Computed values

At the r2SCAN with HSE06 band edges level, crystalline WYC2 on amorphous HfO2 with 4.5 O/nm² between them (remark: a learned potential made the glass; doubtful) shows a hole barrier of 4.265 eV. According to r2SCAN, Mo2CrGa [#40] has a states at the Fermi level per eV per atom of its element (Mo 4d) of 0.59, a states at the Fermi level per eV per atom of its element (Cr 3d) of 0.81, a states at the Fermi level per eV per atom of its element (Ga 4s) of 0.013 and a states at the Fermi level per eV per atom of its element (Ga 4p) of 0.15. According to MGGAC, ordered Cs2SrCl2I0.5Br1.5 [#38] has an electron effective mass of 0.42 m_e. According to r2SCAN, Sr2Cu4ZnGa3 [#115] has a states at the Fermi level of 0.48 per eV per atom. At the r2SCAN level, In2AsTe [#123] shows a formation energy of -0.2 eV/atom. At the LDA level, lead sulfide [#11] (at 6 GPa) shows a lowest optical phonon at the zone centre (negative if imaginary) of 37.76 cm⁻¹. At the PET-OMat-S (machine-learned potential) level, L12 PuPd3 [#221] (remark: not the ground state) shows a volume of 18 Å³/atom. As measured, it has a volume of 17.29 Å³/atom (diffraction). According to r2SCAN, Ra3AmTa2O9 [#164] has a magnetic moment of 0.5 μB/atom. According to HSE06, a randomly mixed alloy of AlSb0.927N0.073 [#216] has a computed band gap of 0.8 eV. At the r2SCAN level, ordered AgBTe0.5SSe0.5 [#5] (+2.4% biaxial strain in the (001) plane) shows a static dielectric constant of 11. According to HSE06+BSE, orthorhombic magnesium silicon nitride (-0.8% biaxial strain in the (001) plane) has a refractive index at 589 nm with excitons of 2.140. According to r2SCAN, Sr3ErRhO6 [#167] has a distance to the next valence band of 0.00 eV. According to r2SCAN+rVV10 with HSE06 band edges, V2AlC(0001) [P63/mmc] on top of Ar(100) [Fm-3m] (remark: this method failed a lab check: a barrier's change between two metals on one substrate) has an electron barrier of 3.57 eV and a hole barrier of 6.84 eV. According to r2SCAN+rVV10, C8H10BrNO [#2] has a nearest neighbours (H–N) of 1.03 Å, a nearest neighbours (C–H) of 1.08 Å, a nearest neighbours (C–O) of 1.23 Å, a nearest neighbours (C–C) of 1.38 Å and a nearest neighbours (H–Br) of 2.25 Å. According to r2SCAN+U+rVV10, Rb3TlMn2Br8 [#164] has a volume of 38 Å³/atom. According to r2SCAN, Ca2MgPt2 [#71] has a plasma frequency of 4.91 eV, a rms Fermi velocity of 6.95 ×10⁵ m/s, a resistivity times mean free path of 15.2 ×10⁻¹⁶ Ω m², a lowest plasma frequency of 4.14 eV, a highest plasma frequency of 5.37 eV and a resistivity times mean free path along best axis of 13.1 ×10⁻¹⁶ Ω m². According to r2SCAN, CaPbAl4O8 [#44] has a computed band gap of 4.4 eV. At the r2SCAN level, Gd-155 Moessbauer spectrometry of K4GdNp3O12 [#12] shows an isomer shift against a source in SmPd3 (Gd) of 0.50 mm/s, a quadrupole coupling (Gd) of 1.08 mm/s, a field gradient Vzz (Gd) of 2.45 ×10²¹ V/m² and a field gradient's asymmetry (Gd) of 0.45. At the r2SCAN level, SrNi6Si4 [#187] shows a unscreened plasma energy of free electrons of 3.37 eV, a least unscreened plasma energy over polarisations of 2.71 eV, a lowest plasmon of 16.84 eV, a plasmonic quality −ε1/ε2 at 633 nm of 0.02, a sunlight absorbed by an opaque piece of 43 % and a daylight through a 10 nm film of 29 %. According to r2SCAN+rVV10, the TaB(010) [Cmcm]/LaMg(110) [Pm-3m] interface has a work of separation of 3.23 J/m², a shortest distance across of 2.80 Å and a contact potential of 1.29 eV. According to PBEsol, LaPtBiO [#129] has a volume of 20 Å³/atom. According to r2SCAN+U+rVV10, MgMnCl4 [R-3m] has an other spins edge below the valence band top of 1.03 eV and an other spins edge above the conduction band bottom of 0.92 eV. At the r2SCAN level, a (10-11) slab of EuCdSn [#186] (outermost layer Cd, subsurface Sn) shows a work function of 3.4 eV. At the HSE06+D3(BJ) level, TiZr2S2Se4 [#12] (+2.25% biaxial strain in the (010) plane) shows a computed band gap of 0.8 eV. At the WC level, W2IrCo [P4/mmm] shows a computed band gap of 0.0 eV. At the r2SCAN+rVV10 level, C18H18N2 [#2] shows a volume of 9 Å³/atom. In experiments on it, the volume is 9.76 Å³/atom (200 K, diffraction). According to HSE06, Ge_{Ca} in CaGe2O5 [#2] (remark: further charges may be stable) has a transition level above valence band (+2/0) of 1.94 eV and a transition level below conduction band (+2/0) of 2.68 eV. According to r2SCAN, Ba2Pt3AgGe4 [#115] has an interband ε2 (3 eV) of 6.6 and an interband ε2 (5 eV) of 6.8. According to r2SCAN, Ag3BSe4 [Pmn21] has a resistivity times mean free path along worst axis of 33.1 ×10⁻¹⁶ Ω m². According to r2SCAN, Co3Cr on amorphous ZrO2 (remark: a learned potential made the glass) has a work function of the parted electrode of 4.26 eV and a unrelaxed work of separation of 2.23 J/m². According to r2SCAN shifted to the HSE06 gap, CsGaH3 [#2] has an onset of direct absorption at 1 per μm of 4.23 eV, a computed onset above band gap of 0.11 eV, an onset of direct absorption at 10 per μm of 4.67 eV, a direct absorption at 589 nm of 0.00 per μm and an efficiency of an ideal solar cell 0.5 μm thick by direct absorption of 0.0 %. At the PET-OMAD-S (machine-learned potential) level, SrAg2GaZn [#44] (remark: doubtful: it relaxed to a cell whose proportions differ from the given one's by over 8%) shows a volume of 21 Å³/atom.